DFT results

DFT-HSE06 predicts that NaSe (Immm, orthorhombic) has a calculated band gap of 0.0 eV.

SCAN0 gives BeGe2MgP4 (I-4, tetragonal) (ε_biax = +1% in the (110) plane) a calculated band gap of 2.7 eV.

DFT-r2SCAN gives Mg7Al (P-6m2) a calculated band gap of 0.0 eV.

DFT-HSE06 predicts that AlB2-type B2Cr (sheared by +0.75% between the [1-100] and [11-20] axes) has a calculated band gap of 0.0 eV. In experiments on unstrained B2Cr (P6/mmm), the band gap is 0 eV (a metal, no gap).

DFT-HSE06 predicts that O6PbSn2Sr (R3, rhombohedral) ([0001] axis strained uniaxially by -1.6%) has a calculated band gap of 3.6 eV.

DFT-HSE06 gives Cs2HgTe2Tl2 (C2/m, monoclinic) a calculated band gap of 0.9 eV.

r2SCAN+rVV10 predicts that In2O3 (Pbcn, orthorhombic) has a calculated band gap of 1.6 eV. As measured, In2O3 (cubic, Ia-3) has a band gap of 2.8 eV (direct).

r2SCANh+SOC predicts that ordered Pb2SnS1.5Se1.5 (Cm, monoclinic) has a calculated band gap of 0.5 eV.

DFT (LDA) predicts that Pt3Au2 (P-3m1) (+2% biaxial strain in the (11-20) plane) has a calculated band gap of 0.0 eV.

DFT-HSE06 predicts that N2Sr4Te (Cmcm, orthorhombic) has a calculated band gap of 1.1 eV.

vdW-DF2 gives Ba2BiLaO6 (Fm-3m, cubic) a calculated band gap of 1.7 eV. In the lab, Ba2BiLaO6 (C2/m) shows a band gap of 1.6 eV (optical absorption).

DFT-HSE06 gives BaPdPtSb2 (I4/mmm, tetragonal) a calculated band gap of 0.0 eV.

r2SCAN+rVV10 gives AtBi5Ca8 (I-4, tetragonal) a calculated band gap of 1.1 eV.

HSEsol predicts that Cu4Zn5 (I4/mmm, tetragonal) has a calculated band gap of 0.0 eV.

HSE12 gives monoclinic Cu2S3Si (+3% equibiaxial strain in (001), other strain components zero) a calculated band gap of 2.8 eV. In experiments on unstrained Cu2S3Si (Cc), the band gap is 2.56 eV (powder).

DFT-HSE06 gives Cs6P4Ta (P6_3mc, hexagonal) a calculated band gap of 0.2 eV.

SOGGA gives Br6KV2 (P-31m, trigonal) (AFM stacking of FM (11-20) layers) (remark: doubtful: the gap is so narrow that the bands may be crossed or inverted) a calculated band gap of 0.1 eV.

r2SCAN+rVV10 predicts that Ce3K3NpS8 (R-3m, rhombohedral) has a calculated band gap of 0.2 eV.

DD-r2SCANH predicts that NaMgAsI6 (P312) has a calculated band gap of 3.4 eV.

r2SCAN-L gives B6Sc2Ti (P6/mmm, hexagonal) a calculated band gap of 0.0 eV.

HSE12s predicts that MnP-type NiSi (+4.5% equibiaxial strain in (001), other strain components zero) (remark: doubtful: it relaxed to a cell whose proportions differ from the given one's by over 8%) has a calculated band gap of 0.0 eV. As measured, unstrained NiSi (Pnma) has a band gap of 0 eV (metallic, no gap).

DFT-r2SCAN predicts that CrPd2Cu2 (C2/m) has a calculated band gap of 0.0 eV.

r2SCAN+rVV10 gives CrMoS4 (P-6m2, hexagonal) a calculated band gap of 0.0 eV.

DFT-HSE06 predicts that CuLiS4SiZn (I-4, tetragonal) has a calculated band gap of 3.8 eV.

DFT-HSE06 predicts that AlPd2Zn (Fm-3m, cubic) has a calculated band gap of 0.0 eV.

DFT-HSE06 gives CoO6WY2 (R-3, rhombohedral) (nonmagnetic calculation) a calculated band gap of 0.0 eV.

DFT-HSE06 predicts that BaO7Ta2Tl2 (I4/mmm, tetragonal) has a calculated band gap of 3.0 eV.

DFT-PBEsol gives Cr2S4Zr (C2/m, monoclinic) (AFM stacking of FM (100) layers) a calculated band gap of 0.0 eV.

DFT-HSE06 predicts that Al2B28In (P1, triclinic) has a calculated band gap of 0.0 eV.

DFT-HSE06 predicts that chalcopyrite ZnGeSb2 (I-42d) has a calculated band gap of 0.5 eV.

AM05 gives CdHfO3 (R-3, rhombohedral) (ε_biax = +0.8% in the (10-10) plane) a calculated band gap of 2.9 eV.

DFT-HSE06 gives Mn2O6Pb (P-31m, trigonal) a calculated band gap of 2.2 eV.